Simulation summary

Crystal & Symmetry & System & experiment & Method & Remark & Result \\
\hline
NpCdLi$_{2}$F$_{8}$ & I$\bar{4}$ & - & - & r2SCAN+U & - & energy above hull 8 meV/atom; density 5.84 g/cm³ \\
BaAlBO$_{3}$F$_{2}$ & P$\bar{6}$2c & at 600 K & - & r²SCAN & - & lattice thermal conductivity within one 100 nm grain (a) 1.7 W/(m K); lattice thermal conductivity within one 100 nm grain (b) 1.7 W/(m K); lattice thermal conductivity within one 100 nm grain (c) 1.2 W/(m K) \\
Pb$_{3}$La$_{5}$ & P6$_{3}$/mcm & - & - & r²SCAN & - & mean Bader charge (La) 1.17 e; mean Bader charge (Pb) -1.95 e \\
Zn$_{2}$Ag$_{2}$La & I4/mmm & - & - & r²SCAN & - & interband ε2 (3 eV) 4.8; interband ε2 (5 eV) 6.1 \\
Mg$_{2}$Li$_{2}$P$_{3}$O$_{9}$N & P2$_{1}$3 & C replacing O (C$_\text{O}$), site 12b at -0.01 0.63 0.1 & - & r2SCAN with HSE06 band edges & - & zero phonon line (hole capture at charge -1) 4.35 eV; relaxation energy (hole capture at charge -1) 1.59 eV; mean phonon energy (hole capture at charge -1) 72 meV; lower bound on the Huang Rhys factor (hole capture at charge -1) 22.0; classical barrier to nonradiative capture (hole capture at charge -1) 1.21 eV; emission peak if radiative (hole capture at charge -1) 2.77 eV \\
beta-V$_{2}$Mg$_{2}$O$_{7}$ & - & Eu replacing Mg (Eu$_\text{Mg}$), site 2i at 0.07 0.29 0.58, in the growth that favours it most & - & r2SCAN with HSE06 band edges & - & formation energy with Fermi level at valence band top (charge +2) -2.51 eV; formation energy with Fermi level at valence band top (charge +1) -2.04 eV; formation energy with Fermi level at valence band top (charge 0) 0.74 eV \\
wurtzite GaN & P63mc & - & formation enthalpy = -37.7 kcal/mol, or -0.817 eV/atom (N2 equilibrium pressure) & GGA-PBEsol & - & formation energy -0.61 eV/atom \\
Sn$_{2}$GaNa & Pna2$_{1}$ & - & - & r²SCAN & - & volume 26.8 Å³/atom \\
Ag$_{3}$BaSi$_{2}$ & C2/m & - & - & r²SCAN & - & bulk modulus 68 GPa \\
I4/mcm W5Si3(110) on P63mc CdSe(11-20) & - & - & - & r2SCAN+rVV10 with HSE06 band edges & this method failed a lab check: a barrier's change between two metals on one substrate & electron barrier -0.20 eV; hole barrier 1.66 eV \\
FeNi3 & P4/mmm & - & FeNi3 (Pm-3m): volume = 11.14 Å³/atom (diffraction) & rVV10 & not the ground state & volume 11.3 Å³/atom \\
scheelite VLuO$_{4}$ & - & at 5 GPa & VLuO4 (I41/a) at ambient pressure: highest zone-centre phonon = 830 cm⁻¹ (Raman) & SevenNet-l3i5 (machine-learned potential) & without LO-TO splitting & highest zone-center phonon 813 cm-1 \\
La$_{2}$Br$_{4}$ICl & Amm2 & - & - & HSE06+BSE & doubtful & binding energy of the lowest direct exciton 0.949 eV; energy of the lowest bright exciton 2.949 eV \\
YAg(CO3)2 & C2/c & - & - & r²SCAN & - & electron Frohlich coupling 3.27; electron polaron binding 174 meV; electron polaron mass 1.7 m_e; hole Frohlich coupling 13.6; mean longitudinal polar phonon 51 meV \\
IrEuGe$_{3}$ & I4mm & - & - & r²SCAN & - & states at the Fermi level 0.46 per eV per atom \\
IrCoW & Imm2 & - & - & r²SCAN & - & volume 13.6 Å³/atom \\
Sc3HfAl8 & R3m & - & - & r²SCAN & - & states at the Fermi level per eV per atom of its element (Sc 3d) 0.73; states at the Fermi level per eV per atom of its element (Hf 5d) 0.78; states at the Fermi level per eV per atom of its element (Al 3p) 0.13 \\
AuGaSe2 & I-42d & - & - & r²SCAN & - & lowest optical phonon at the zone centre (negative if imaginary) -25.42 cm⁻¹ \\
Zn$_{3}$Rb$_{2}$O$_{4}$ & C2/c & - & - & r²SCAN & - & electron effective mass 0.31 m_e \\
Co3Ni & R-3m & -3% biaxial strain in the (0001) plane & - & LDA+SOC & - & density of states within about 0.2 eV of the Fermi level 1.147 states/eV per atom; largest spin moment on one atom 1.505 μB; largest orbital moment on one atom, in size 0.056 μB \\
Ga$_{8}$Ni$_{4}$Ca & I4/mmm & - & - & r²SCAN & - & field gradient Vzz (Ca) 1.47 ×10²¹ V/m²; field gradient's asymmetry (Ca) 0.00; quadrupole coupling size (Ca) 1.45 MHz; highest NQR line (Ca) 0.310 MHz; field gradient Vzz (Ni) -2.68 ×10²¹ V/m²; field gradient's asymmetry (Ni) 0.23 \\
VCaP$_{2}$O$_{7}$ & P$\bar{1}$ & - & - & r2SCAN+U & - & largest atomic moment 2.31 μB; magnetisation 0.00 T; lead of parallel spins over the best other order -7 meV per magnetic atom \\
half-Heusler ScNiBi & F-43m & - & - & r²SCAN & - & density 8.67 g/cm³; energy above competing phases -136 meV/atom; cohesive energy 4.36 eV/atom \\
BiAl₂As & I4̄2d, no. 122 & T/K = 300 & - & r2SCAN+rVV10 & - & lattice thermal conductivity 19 W/(m K); isotopically pure lattice thermal conductivity 19 W/(m K); lattice thermal conductivity in 100 nm grains 6.0 W/(m K); lattice thermal diffusivity 14 mm²/s; isochoric heat capacity 1.40 MJ/(m³ K); heat capacity weighted anharmonic linewidth percent of frequency 0.35 \\
Ni$_{7}$PtGe$_{5}$Si$_{3}$ & Pm & Mn replacing Ni (Mn$_\text{Ni}$) (site 2 of 7), 1 in 14 & - & GGA-PBEsol & - & substitution energy 0.64 eV \\
Zn$_{2}$CdS$_{3}$ & Cc & Zn interstitial (Zn$_\text{i}$), in the growth that favours it most & - & r2SCAN with HSE06 band edges & - & formation energy with Fermi level at valence band top (charge +2) -1.26 eV; formation energy with Fermi level at valence band top (charge 0) 3.67 eV \\
EuMgGa3 & I-4m2 & - & - & r²SCAN & - & reflectance (450 nm) 56 %; reflectance (550 nm) 55 %; reflectance (633 nm) 53 %; reflectance (650 nm) 53 % \\
In$_{3}$Ru & - & (100) film, about 7 Å thick, with Ga for the outermost In & - & DFT-LDA & - & density of states within about 0.2 eV of the Fermi level 0.312 states/eV per atom \\
HfTi2S & Cmcm & - & - & r²SCAN & - & nearest neighbours (Ti–S) 2.49 Å; nearest neighbours (Hf–S) 2.69 Å \\
PtO2(O2) & C2/m & - & - & r2SCAN+rVV10 & - & magnetic moment 0.00 μB/atom \\
Bi$_{2}$Ni$_{4}$Zr$_{2}$HfSb$_{2}$ & I$\bar{4}$2m & at 600 K & - & r²SCAN & - & lattice thermal conductivity 3.0 W/(m K); isotopically pure lattice thermal conductivity 3.0 W/(m K); lattice thermal conductivity in 100 nm grains 2.0 W/(m K); lattice thermal diffusivity 1.5 mm²/s; isochoric heat capacity 1.97 MJ/(m³ K); heat capacity weighted anharmonic linewidth percent of frequency 1.6 \\
Pu$_{3}$CeK$_{4}$S$_{8}$ & R$\bar{3}$m & - & - & r2SCAN+rVV10 & - & mean Bader basin volume (K) 21.1 Å³; mean Bader basin volume (Ce) 20.3 Å³; mean Bader basin volume (Pu) 20.9 Å³; mean Bader basin volume (S) 33.2 Å³ \\